When In4NAs3 (P3m1) (+3% uniaxial strain along [0001]) is calculated with GFN1-xTB (tight binding), the energy relative to the unstrained structure is 5.271 meV/atom and the uniaxial stress (tension positive) is 2.073 GPa.

When HgAl2S4 (I-4) is measured, the volume is 22.07 Å³/atom (diffraction). We ran r2SCAN on spinel HgAl2S4 and found that its volume is 19.6 Å³ per atom.

When C on O's site next to Y on Zr's site in monoclinic ZrO2 (P21/c) is calculated with HSE06, the (3−/−) transition level above the valence band is 3.37 eV and the (3−/−) transition level below the conduction band is 1.84 eV.

We ran r2SCAN on TiNi5Ga2 (I4/mmm) and found that its EFG Vzz (Ti) is 0.15 ×10²¹ V/m², its (Vxx − Vyy)/Vzz at the Ti site is 0.00, its unsigned quadrupole coupling constant (QCC) of Ti is 0.889 MHz, its highest zero-field quadrupole resonance frequency of the Ti nuclei is 0.190 MHz, its EFG Vzz (Ga) is -3.99 ×10²¹ V/m² and its (Vxx − Vyy)/Vzz at the Ga site is 0.00.

We ran r2SCAN on ErS2 (P2_1/c) and found that its optical dielectric constant is 8.90, its ε_ionic is 12.6, its refractive index (RI) is 2.98, its birefringence δ is 0.585, its below-gap reflectance is 0.248 and its electronic part of the polarisability (αel) is 10.1 Å³ per formula unit.

When 1T-PtSe2 (P-3m1) is calculated with r²SCAN+D4, the exfoliation energy is 19.8 meV/Å².

We ran r2SCAN on Mg2Cr3VS8 (R-3m) and found that its electron eff. mass (ab plane) is 3.6 m_e and its me* along c is 1.2 m_e.

When KAlMo2O8 (P-3m1) is calculated with PBEsol, the frequency of the lowest Γ-point optical mode (negative values denote imaginary frequencies) is 41.82 cm^-1.

We ran r2SCAN on CaAu3Ga4 (P4/mmm) and found that its spectral width of the indefinite-permittivity range is 0.00 eV and its avg. Im ε_inter for λ from 800 to 2500 nm is 39.

When FeCo4Ga (C2/m) is calculated with r2SCAN, the E_f is -0.11 eV per atom.

When Hf4Mn3Cu (Pmmm) is calculated with r2SCAN, the size of the spin moment per hafnium atom with spin-orbit interaction included is 0.44 μB and the total spin magnetic moment with spin-orbit coupling is 5.66 μB per formula unit.

When glassy Hf0.59Ta0.41O2.205 is calculated with r²SCAN+rVV10 (remark: a learned potential made the glass), the dielectric constant (electronic part) is 4.38 and the static relative permittivity is 19.6.